Calculated properties

- Ba1 F6 Pb1 (C2/m): r²SCAN+rVV10 volume 14.2 Å³ per atom [experiment: Ba1 F6 Pb1 (R-3m): volume 15.08 Å³/atom (diffraction)]
- Al1 Cu2 Pt1 (I-4m2): DFT (r2SCAN) volume 13.0 Å³ per atom
- KPdO3 (R-3): DFT (r2SCAN) volume 14.6 Å³ per atom
- Ba2YAuO6 (Fm-3m): DFT (r2SCAN) volume 14.8 Å³ per atom
- Ba3 Mn1 O4 (R-3c): r²SCAN+rVV10 volume 18.6 Å³ per atom
- Ga1 La1 Mn1 (P4/nmm): DFT (r2SCAN) volume 23.6 Å³ per atom
- Cs1 Hg2 (I4/mcm): DFT (r2SCAN) volume 41.8 Å³ per atom
- C1 Mg1 N2 (R-3m): MACE-MPA-0 (machine-learned potential) volume 11.5 Å³ per atom